{"formula": "TaCu5Zn4", "sg": "P4/mmm", "xc": "r²SCAN", "energy above hull [meV/atom]": 35, "cohesive energy [eV/atom]": 3.40, "states at Fermi level [per eV per atom]": 0.35, "unenhanced Sommerfeld coefficient [mJ/(mol K²)]": 8.3, "density [g/cm³]": 9.78, "formation energy with spin-orbit coupling [eV/atom]": -0.069}
{"formula": "Y3Ir2Zn9", "sg": "Immm", "xc": "r²SCAN", "energy above hull [meV/atom]": 33, "cohesive energy [eV/atom]": 3.32, "states at Fermi level [per eV per atom]": 0.58, "unenhanced Sommerfeld coefficient [mJ/(mol K²)]": 19.3, "density [g/cm³]": 8.55, "formation energy with spin-orbit coupling [eV/atom]": -0.467}
{"formula": "Al24Pd9Sc4", "sg": "#2", "xc": "r²SCAN", "energy above hull [meV/atom]": 0.0, "cohesive energy [eV/atom]": 4.48, "states at Fermi level [per eV per atom]": 0.22, "unenhanced Sommerfeld coefficient [mJ/(mol K²)]": 19.2, "density [g/cm³]": 4.88}
{"formula": "Sn3Rh2Ba2", "sg": "#12", "xc": "r²SCAN", "energy above hull [meV/atom]": 89, "cohesive energy [eV/atom]": 4.16, "states at Fermi level [per eV per atom]": 0.43, "unenhanced Sommerfeld coefficient [mJ/(mol K²)]": 7.07, "density [g/cm³]": 7.46, "formation energy with spin-orbit coupling [eV/atom]": -0.625}
{"formula": "Ga2Te3", "sg": "#8", "xc": "r2SCAN+rVV10", "energy above hull [meV/atom]": 95, "cohesive energy [eV/atom]": 3.00, "states at Fermi level [per eV per atom]": 0.24, "unenhanced Sommerfeld coefficient [mJ/(mol K²)]": 2.80, "density [g/cm³]": 5.55, "formation energy with spin-orbit coupling [eV/atom]": -0.283, "measured": "Ga2Te3 (F-43m): cohesive energy 3.04 eV per atom (heats of formation), formation enthalpy -193 kJ/mol (298 K, calorimetry); Ga2Te3 (cubic, F-43m): density 5.57 g/cm³ (298 K)"}
{"formula": "Pd4Zr3", "sg": "#148", "xc": "r²SCAN", "energy above hull [meV/atom]": 19, "cohesive energy [eV/atom]": 5.50, "states at Fermi level [per eV per atom]": 0.55, "unenhanced Sommerfeld coefficient [mJ/(mol K²)]": 9.03, "density [g/cm³]": 9.19}
{"formula": "CuNi8Hf3", "sg": "#160", "xc": "r²SCAN", "energy above hull [meV/atom]": 48, "cohesive energy [eV/atom]": 5.43, "states at Fermi level [per eV per atom]": 0.73, "unenhanced Sommerfeld coefficient [mJ/(mol K²)]": 20.6, "density [g/cm³]": 11.5, "formation energy with spin-orbit coupling [eV/atom]": -0.420}
{"formula": "Ga3RhLa3", "sg": "#12", "xc": "r²SCAN", "energy above hull [meV/atom]": 46, "cohesive energy [eV/atom]": 4.42, "states at Fermi level [per eV per atom]": 0.71, "unenhanced Sommerfeld coefficient [mJ/(mol K²)]": 11.76, "density [g/cm³]": 6.89}
{"formula": "Ir5Sc2GeSi2", "sg": "#127", "xc": "r²SCAN", "energy above hull [meV/atom]": 85, "cohesive energy [eV/atom]": 6.57, "states at Fermi level [per eV per atom]": 0.29, "unenhanced Sommerfeld coefficient [mJ/(mol K²)]": 6.8, "density [g/cm³]": 12.94, "formation energy with spin-orbit coupling [eV/atom]": -0.852}
{"formula": "Sr2CaAg3", "sg": "P-3m1", "xc": "r²SCAN", "energy above hull [meV/atom]": 63, "cohesive energy [eV/atom]": 2.61, "states at Fermi level [per eV per atom]": 0.80, "unenhanced Sommerfeld coefficient [mJ/(mol K²)]": 11.34, "density [g/cm³]": 5.30}
{"formula": "WTa14Zr", "sg": "#65", "xc": "r²SCAN", "energy above hull [meV/atom]": 54, "cohesive energy [eV/atom]": 7.78, "states at Fermi level [per eV per atom]": 1.26, "unenhanced Sommerfeld coefficient [mJ/(mol K²)]": 47.7, "density [g/cm³]": 16.08, "formation energy with spin-orbit coupling [eV/atom]": 0.031}
{"formula": "CoY3Si2", "sg": "#62", "xc": "r²SCAN", "energy above hull [meV/atom]": 13, "cohesive energy [eV/atom]": 5.10, "states at Fermi level [per eV per atom]": 0.50, "unenhanced Sommerfeld coefficient [mJ/(mol K²)]": 7.02, "density [g/cm³]": 4.83}
{"formula": "TiPdPt6", "sg": "P4/mmm", "xc": "r²SCAN", "energy above hull [meV/atom]": 1, "cohesive energy [eV/atom]": 5.88, "states at Fermi level [per eV per atom]": 0.90, "unenhanced Sommerfeld coefficient [mJ/(mol K²)]": 16.96, "density [g/cm³]": 18.23, "formation energy with spin-orbit coupling [eV/atom]": -0.502}
{"formula": "Ba2AlSb2", "sg": "Ibam", "xc": "r2SCAN+rVV10", "energy above hull [meV/atom]": 111, "cohesive energy [eV/atom]": 3.71, "states at Fermi level [per eV per atom]": 0.56, "unenhanced Sommerfeld coefficient [mJ/(mol K²)]": 6.60, "density [g/cm³]": 5.01, "formation energy with spin-orbit coupling [eV/atom]": -0.949}
{"formula": "Pd8LaCaB2", "sg": "#191", "xc": "r²SCAN", "energy above hull [meV/atom]": 70, "cohesive energy [eV/atom]": 4.85, "states at Fermi level [per eV per atom]": 0.32, "unenhanced Sommerfeld coefficient [mJ/(mol K²)]": 9.0, "density [g/cm³]": 8.87}
{"formula": "Al9Mn3Ge", "sg": "#194", "xc": "r²SCAN", "energy above hull [meV/atom]": 33, "cohesive energy [eV/atom]": 3.70, "states at Fermi level [per eV per atom]": 0.50, "unenhanced Sommerfeld coefficient [mJ/(mol K²)]": 15.2, "density [g/cm³]": 4.18}
{"formula": "In2YBa3O6", "sg": "#164", "xc": "r²SCAN", "energy above hull [meV/atom]": 57, "cohesive energy [eV/atom]": 5.23, "states at Fermi level [per eV per atom]": 0.23, "unenhanced Sommerfeld coefficient [mJ/(mol K²)]": 6.6, "density [g/cm³]": 5.92}
{"formula": "RuGdEuH6", "sg": "#216", "xc": "r²SCAN", "energy above hull [meV/atom]": 30, "cohesive energy [eV/atom]": 3.56, "states at Fermi level [per eV per atom]": 0.32, "unenhanced Sommerfeld coefficient [mJ/(mol K²)]": 6.66, "density [g/cm³]": 7.13}
{"formula": "Pd2LaSb2", "sg": "#129", "xc": "r²SCAN", "energy above hull [meV/atom]": 0.0, "cohesive energy [eV/atom]": 4.40, "states at Fermi level [per eV per atom]": 0.35, "unenhanced Sommerfeld coefficient [mJ/(mol K²)]": 4.05, "density [g/cm³]": 8.61, "formation energy with spin-orbit coupling [eV/atom]": -0.950, "measured": "Sommerfeld coefficient 6.9 mJ/(mol K²) (from the heat capacity)"}
{"formula": "NiHfSb", "sg": "#187", "xc": "r²SCAN", "energy above hull [meV/atom]": 217, "cohesive energy [eV/atom]": 4.95, "states at Fermi level [per eV per atom]": 0.68, "unenhanced Sommerfeld coefficient [mJ/(mol K²)]": 4.83, "density [g/cm³]": 10.92, "formation energy with spin-orbit coupling [eV/atom]": -0.427}
{"formula": "WVAsP", "sg": "#31", "xc": "r²SCAN", "energy above hull [meV/atom]": 61, "cohesive energy [eV/atom]": 5.21, "states at Fermi level [per eV per atom]": 0.43, "unenhanced Sommerfeld coefficient [mJ/(mol K²)]": 4.08, "density [g/cm³]": 9.43, "formation energy with spin-orbit coupling [eV/atom]": -0.469}
{"formula": "Pt8Ta", "sg": "#139", "xc": "r²SCAN", "energy above hull [meV/atom]": 0.0, "cohesive energy [eV/atom]": 6.38, "states at Fermi level [per eV per atom]": 0.86, "unenhanced Sommerfeld coefficient [mJ/(mol K²)]": 18.27, "density [g/cm³]": 20.85, "formation energy with spin-orbit coupling [eV/atom]": -0.425}
{"formula": "Mg5Ba", "sg": "#216", "xc": "r²SCAN", "energy above hull [meV/atom]": 88, "cohesive energy [eV/atom]": 1.75, "states at Fermi level [per eV per atom]": 0.63, "unenhanced Sommerfeld coefficient [mJ/(mol K²)]": 8.88, "density [g/cm³]": 2.50}
{"formula": "AlZnPdCa", "sg": "#160", "xc": "r²SCAN", "energy above hull [meV/atom]": 57, "cohesive energy [eV/atom]": 3.40, "states at Fermi level [per eV per atom]": 0.46, "unenhanced Sommerfeld coefficient [mJ/(mol K²)]": 4.36, "density [g/cm³]": 4.73}